formula & symmetry & case & theory & remark & result & experimental value \\
\hline
Sn2GePb & P3m1 & - & PET-OMAD-S (machine-learned potential) & - & lowest optical phonon at the zone centre (negative if imaginary) 19.94 cm⁻¹ & - \\
Cu$_2$Yb & Imma & - & isotropic Eliashberg theory in PBEsol & - & superconducting temperature by isotropic Eliashberg theory 0.0 K & - \\
Rb2UO4 & I4/mmm & - & r2SCAN meta-GGA & - & static permittivity 11.2 & - \\
Ca$_3$N$_2$ & R-3c & - & r2SCAN meta-GGA & - & density 2.72 g/cm³; energy above competing phases 17 meV/atom; cohesive energy 4.10 eV/atom & Ca3N2 (hexagonal): density 2.63 g/cm³ (290 K) \\
Pb$_9$Cs$_4$ & R32 & - & r2SCAN meta-GGA & - & volume 51.0 Å³/atom & - \\
Cd$_3$S$_2$Se & I-4m2 & - & DFT (PBEsol) & - & lowest optical phonon at the zone centre (negative if imaginary) 40.81 cm⁻¹; mean lattice thermal conductivity at 300 K 8.302 W/(m K); lattice thermal conductivity across the c axis at 300 K 8.916 W/(m K); mean lattice thermal conductivity at 300 K with a single isotope of each element 8.527 W/(m K) & - \\
GaTeCl & P3m1 & - & r2SCAN+rVV10 & - & density 4.21 g/cm³; energy above competing phases 32 meV/atom; cohesive energy 3.13 eV/atom & GaTeCl (phase not stated): density 4.17 g/cm³ \\
iron pyrite (FeS$_2$) & - & - & DFT (PBEsol) & without LO-TO splitting & top optical phonon 442 cm-1 & highest zone-centre phonon 430 cm⁻¹ (pyrite, cubic, single crystal, 300 K, micro-Raman) \\
Al$_2$InPAs$_2$ & I-4m2 & biaxial ε$_∥$ = +0.75%, (001) plane & DFT (PBEsol) & - & lowest optical phonon at the zone centre (negative if imaginary) 62.44 cm⁻¹; mean lattice thermal conductivity at 300 K 17.23 W/(m K); lattice thermal conductivity across the c axis at 300 K 20.48 W/(m K); mean lattice thermal conductivity at 300 K with a single isotope of each element 17.25 W/(m K) & - \\
LiPN2 & I-42d & at 10 GPa & r2SCAN meta-GGA & - & theoretical smallest direct gap 5.101 eV & - \\
Ba$_2$OTe & P4/nmm & - & r2SCAN+rVV10 & - & hole mass in the lightest direction 0.37 mₑ; hole mass in the heaviest direction 5.59 mₑ; density-of-states mass of the holes 3.00 mₑ; holes' distance to the next band at their edge 0.08 eV; holes' least distance to the next band, among the states near their edge 0.00 eV; distance from the holes' edge to the other spin's 0.00 eV & - \\
fluorite-type SrCl$_2$ & Fm-3m & - & revPBE+D3 & - & Poisson's ratio (Hill average) 0.323; longitudinal speed of sound in a polycrystal 4.307 km/s; transverse speed of sound in a polycrystal 2.204 km/s; elastic Debye temperature 238.1 K & Poisson's ratio 0.328 (fluorite, 300 K, Hill average from single-crystal constants, resonance), longitudinal speed of sound 4.122 km/s (fluorite), transverse speed of sound 2.178 km/s (fluorite, 300 K, Hill average from single-crystal constants, resonance), Debye temperature 236.7 K (fluorite, single crystal, 298 K, from elastic constants, isotropic Hill average from single-crystal elastic constants, Brillouin scattering) \\
Hf$_3$N$_4$ & R-3 & without spin polarization & DFT (PBE) & - & theoretical least direct gap 1.51 eV & Hf3N4 (I-43d): band gap 1.8 eV (at an unstated temperature, by x-ray absorption and emission) \\
rock-salt BaS & Fm-3m & under 1 GPa & DFT-LDA & - & Poisson's ratio (Hill average) 0.282; longitudinal speed of sound in a polycrystal 4.492 km/s; transverse speed of sound in a polycrystal 2.475 km/s; elastic Debye temperature 263.0 K & - \\
Al$_6$NbSc & P4/mmm & - & r2SCAN meta-GGA & - & net moment 0.00 μB/atom & - \\
SnFeCu$_3$S$_5$ & C222 & - & r2SCAN meta-GGA & - & largest atomic moment 3.40 μB; magnetisation 0.00 T; lead of parallel spins over the best other order -362 meV per magnetic atom & - \\
rock-salt NbC & Fm-3m & - & r2SCAN meta-GGA & - & volume 11.3 Å³/atom & volume 11.16 Å³/atom (diffraction) \\
MgGeN$_2$ & R3m & - & HSE06@PBE & - & theoretical smallest direct gap 1.474 eV & MgGeN2 (Pna21): band gap 4.28 eV (film, optical transmittance) \\
InTlS$_2$-III & - & - & r2SCAN meta-GGA & - & net moment 0.00 μB/atom & - \\
SnHgK$_2$Te$_4$ & I-42m & - & HSE06 hybrid DFT & - & theoretical band gap 1.10 eV & - \\
AlIn$_2$N$_3$ & P3m1 & - & DFT (PBEsol) & - & elastic constant C33 311.4 GPa; elastic constant C44 52.62 GPa; Poisson's ratio (Hill average) 0.316; Vickers hardness (empirical estimate) 9.676 GPa; longitudinal speed of sound in a polycrystal 6.279 km/s; transverse speed of sound in a polycrystal 3.260 km/s & - \\
Mg$_2$HgO$_3$ & Cm & - & DFT (PBE) & - & volume 13.9 Å³/atom & - \\
Rh$_3$Os$_4$B$_4$ & Fmmm & - & DFT (PBE) & - & volume 11.5 Å³/atom & - \\
zircon-type HfSiO$_4$ & - & - & HSE06 hybrid DFT & - & theoretical least direct gap 7.68 eV & - \\
SnSb & I4mm & - & r2SCAN meta-GGA & - & density of states within about 0.2 eV of the Fermi level 0.302 states/eV per atom; mean Fermi velocity 13.16 10⁵ m/s; Drude plasma energy (mean over directions) 6.856 eV; Drude plasma energy (in the basal plane) 8.209 eV; Drude plasma energy (along c) 2.501 eV; resistivity times mean free path, ρλ (mean over directions) 14.56 10⁻¹⁶ Ω m² & - \\
LiGeI$_3$ & Cm & - & HSE06 hybrid DFT & - & theoretical least direct gap 2.60 eV; theoretical band gap with spin-orbit coupling 2.29 eV & - \\
GaBAs$_2$ & R3m & - & r2SCAN meta-GGA & - & volume 18.1 Å³/atom & - \\
VTaC & P3m1 & - & DFT (PBEsol) & - & resistivity times mean free path, ρλ (mean over directions) 26.14 10⁻¹⁶ Ω m²; resistivity times mean free path, ρλ (in the basal plane) 27.45 10⁻¹⁶ Ω m²; resistivity times mean free path, ρλ (along c) 23.88 10⁻¹⁶ Ω m²; Poisson's ratio (Hill average) 0.281; longitudinal speed of sound in a polycrystal 6.148 km/s; transverse speed of sound in a polycrystal 3.391 km/s & - \\
CsCl-type AlCo & - & +2.25% strain applied along the [110] axis & BLYP & - & lowest optical phonon at the zone centre (negative if imaginary) 266.3 cm⁻¹ & - \\
Bi$_3$GaMgTe & P-3m1 & - & rev-vdW-DF2 & - & volume 33.2 Å³/atom & - \\
cubic GeSe & - & - & WC & - & shear modulus (Hill average) 49.54 GPa; Young's modulus (Hill average) 119.6 GPa; elastic constant C11 188.2 GPa; elastic constant C12 8.17 GPa; elastic constant C44 32.45 GPa; Poisson's ratio (Hill average) 0.207 & - \\
B2 AuLu & - & - & PET-OMAD-S (machine-learned potential) & - & shear modulus (Hill average) 34.33 GPa; Young's modulus (Hill average) 92.06 GPa; elastic constant C11 138.5 GPa; elastic constant C12 75.14 GPa; elastic constant C44 36.23 GPa; Poisson's ratio (Hill average) 0.341 & - \\